[RPBE] BiCu3S3 in P212121, no. 19: energy of formation = -0.2 eV/atom; vs experiment: formation enthalpy -210 kJ/mol (at 298 K, by electromotive force measurements)